DFT results

DFT (r2SCAN) predicts that KUN2 (No. 166) has an atomic volume of 17.3 A^3/atom. In experiments on CsVO3 (Pbcm), the volume is 19.11 Å³/atom (diffraction). r2SCAN+rVV10 gives CsVO3 (Pbcm) an atomic volume of 18.6 A^3/atom. Experimentally, NiHg (P4/mmm) has a volume of 13.98 Å³/atom (diffraction). DFT (r2SCAN) gives NiHg (R-3m) an atomic volume of 15.9 A^3/atom. Experimentally, KAlO2 (Pbca) has a volume of 14.35 Å³/atom (300 K, diffraction). DFT (r2SCAN) gives orthorhombic potassium metaaluminate an atomic volume of 14.2 A^3/atom. Experimentally, unstrained ScCuO2 (R-3m) has a volume of 12.75 Å³/atom (diffraction). DFT (PBEsol) predicts that delafossite ScCuO2 (No. 166) (+2% isotropic strain within the (10-10) plane) has an atomic volume of 12.9 A^3/atom. Measurements on unstrained CaF2 (Fm-3m) find a volume of 13.58 Å³/atom (diffraction). PET-OMat-S (machine-learned potential) gives alpha-calcium difluoride (+2% isotropic strain within the (111) plane) an atomic volume of 14.3 A^3/atom. DFT (PBE) predicts that ordered Sc0.5Al0.5N (No. 115) (-1% isotropic strain within the (001) plane) has an atomic volume of 12.5 A^3/atom. DFT (r2SCAN) predicts that Y2NiGa3 (No. 156) has an atomic volume of 19.6 A^3/atom. DFT (r2SCAN) predicts that Li2SrCa2O4 (No. 166) has an atomic volume of 12.7 A^3/atom. In experiments on Mo (Im-3m) at ambient pressure, the volume is 15.57 Å³/atom (diffraction). MEAM (force field) gives body-centered cubic molybdenum (pressurized to 10 GPa) an atomic volume of 15.0 A^3/atom. DFT (PBE) predicts that MgScAlO4 (No. 10) has an atomic volume of 11.0 A^3/atom. r2SCAN+rVV10 predicts that W3Te2Se4 (Cmcm) has an atomic volume of 22.5 A^3/atom. DFT (PBE) gives LaZrSbO6 (No. 149) an atomic volume of 14.8 A^3/atom. DFT (PBEsol) gives Zr5SiSn3 (No. 193) an atomic volume of 20.7 A^3/atom. DFT (r2SCAN) predicts that FeRhPdSn (No. 119) has an atomic volume of 15.2 A^3/atom. PET-OMat-S (machine-learned potential) predicts that Hf2NbCN2 (No. 164) has an atomic volume of 11.7 A^3/atom. r2SCAN+rVV10 predicts that Cs2SCl6 (No. 225) has an atomic volume of 28.8 A^3/atom. LAK predicts that ordered In0.75Ga0.25N (No. 156) (ε_[0001] = +1.6%, uniaxial) has an atomic volume of 15.2 A^3/atom. DFT (PBEsol) gives CaAlAs (I4/mmm) an atomic volume of 20.9 A^3/atom. DFT (LDA) predicts that ordered Na0.25Li1.75Se (No. 215) has an atomic volume of 17.8 A^3/atom. MACE-MPA-0+D3(BJ) (machine-learned potential) gives AlB2N3 (I-4m2) (+1.6% biaxial strain in the (001) plane) an atomic volume of 7.4 A^3/atom. DFT (r2SCAN) predicts that LiCuZnSi (No. 216) has an atomic volume of 12.7 A^3/atom. Experiment gives TaV2 (Fd-3m) a volume of 15.29 Å³/atom (diffraction). PW91 gives C15 TaV2 an atomic volume of 15.2 A^3/atom. DFT (r2SCAN) gives PdP (No. 194) an atomic volume of 15.6 A^3/atom.